Simulation summary

rock salt strontium monosulfide in Fm-3m, P = 4 GPa
functional: PBEsol
lattice constant a: 5.840 Å
density: 3.991 g/cm³
mean distance to the nearest neighbour: 2.920 Å
shortest distance from Sr to its first shell of neighbours: 2.920 Å
longest distance from Sr to its first shell of neighbours: 2.920 Å
change in volume: -6.308 %
observed: SrS (Fm-3m) at ambient pressure: density = 3.643 g/cm³; SrS (rock-salt (B1), Fm-3m) at ambient pressure: a = 6.024 Å

In2GaAlN4 in I-4
functional: PBEsol
lattice constant a: 4.732 Å
lattice constant c: 9.280 Å

SrCaTi2O6 in I-42m, Ba substituting for Sr, 1 in 4
functional: PBE
lattice constant a: 5.496 Å
lattice constant c: 7.899 Å
mean distance from the doped site to its 12 nearest neighbours: 2.811 Å
change in volume per atom: 1.023 %

La2O2Se (lanthanum oxyselenide) in P-3m1, hafnium on the lanthanum site, 1 in every 12 substituted
functional: PBEsol
lattice constant a: 4.015 Å
lattice constant c: 7.045 Å
mean distance from the doped site to its 4 nearest neighbours: 2.072 Å
change in volume per atom: -2.247 %

W3MoS4Se4 in Cm
functional: PBE+D3(BJ)
lattice constant a: 25.60 Å
lattice constant b: 3.216 Å
lattice constant c: 5.564 Å
β of the conventional cell: 102.5 °

CuAu-ordered In0.5Ga0.5P, biaxially strained by -1.5% in the (001) plane
functional: PBE
lattice constant a: 3.980 Å
lattice constant c: 5.846 Å
density: 4.420 g/cm³
mean distance to the nearest neighbour: 2.435 Å
shortest distance from Ga to its first shell of neighbours: 2.399 Å
longest distance from Ga to its first shell of neighbours: 2.399 Å

2H-SiC in P63mc, +1% biaxial strain in the (0001) plane
functional: PBEsol
lattice constant a: 3.106 Å
lattice constant c: 5.037 Å
density: 3.164 g/cm³
mean distance to the nearest neighbour: 1.897 Å
shortest distance from Si to its first shell of neighbours: 1.897 Å
longest distance from Si to its first shell of neighbours: 1.899 Å
observed: unstrained SiC (2H wurtzite, P63mc): density = 3.2 g/cm³ (single crystal, X-ray density, X-ray diffraction); unstrained SiC (α, wurtzite, P63mc): a = 3.081, c = 5.039 Å

Y2Sc5N7 in R-3m
functional: PBEsol
lattice constant a: 3.243 Å
lattice constant c: 55.59 Å

Na2CoGaO4 in C2/m
functional: PBEsol
lattice constant a: 10.61 Å
lattice constant b: 2.939 Å
lattice constant c: 5.080 Å

rock salt strontium monotelluride in Fm-3m
functional: PBEsol
lattice constant a: 6.614 Å
density: 4.941 g/cm³
mean distance to the nearest neighbour: 3.307 Å
mean distance from Te to its 6 nearest neighbours: 3.307 Å
observed: a = 6.659 Å (powder, X-ray diffraction), density = 4.83 g/cm³ (rock-salt)

NiCuAl2 in P4/mmm
functional: PBEsol
lattice constant a: 2.886 Å
lattice constant c: 5.890 Å
density: 5.963 g/cm³
mean distance to the nearest neighbour: 2.498 Å

zinc blende aluminum monophosphide in F-43m, P = 6 GPa
functional: PBEsol
lattice constant a: 5.358 Å
density: 2.503 g/cm³
mean distance to the nearest neighbour: 2.320 Å
shortest distance from Al to its first shell of neighbours: 2.320 Å
longest distance from Al to its first shell of neighbours: 2.320 Å
change in volume: -5.910 %
observed: AlP (F-43m) at ambient pressure: a = 5.467 Å; AlP (cubic, F-43m) at ambient pressure: density = 2.4 g/cm³ (300 K)

GeSn5 in P3m1, -3% uniaxial strain along [0001]
functional: PBEsol
lattice constant a: 4.558 Å
lattice constant c: 10.77 Å
density: 5.707 g/cm³
mean distance to the nearest neighbour: 2.724 Å
shortest distance from Ge to its first shell of neighbours: 2.625 Å
longest distance from Ge to its first shell of neighbours: 2.728 Å

B3 beryllium monosulfide, uniaxial strain ∥ [111]: -3%
functional: PBEsol
lattice constant a: 4.807 Å
density: 2.459 g/cm³
mean distance to the nearest neighbour: 2.058 Å
shortest distance from S to its first shell of neighbours: 2.058 Å
longest distance from S to its first shell of neighbours: 2.089 Å
mean transverse strain: 0.550 %
observed: unstrained BeS (cubic, F-43m): density = 2.36 g/cm³ (298 K); unstrained BeS (zincblende, F-43m): a = 4.85 Å (298 K)

zinc blende cadmium(II) telluride in F-43m, P = 1 GPa
functional: PBEsol
lattice constant a: 6.443 Å
density: 5.959 g/cm³
mean distance to the nearest neighbour: 2.790 Å
shortest distance from Cd to its first shell of neighbours: 2.790 Å
longest distance from Cd to its first shell of neighbours: 2.790 Å
change in volume: -2.243 %
observed: CdTe (F-43m) at ambient pressure: density = 5.854 g/cm³ (given as specific gravity); CdTe (zincblende, F-43m) at ambient pressure: a = 6.482 Å (298 K)

tetragonal strontium zirconium oxide in I4/mcm
functional: PBE
lattice constant a: 5.810 Å
lattice constant c: 8.396 Å
density: 5.317 g/cm³
mean distance to the nearest neighbour: 2.208 Å
mean distance from Zr to its 6 nearest neighbours: 2.105 Å
observed: a = 5.85, c = 8.295 Å (tetragonal, high-temperature form, above 900 C), density = 5.3 g/cm³ (tetragonal perovskite, 1173 K, theoretical density)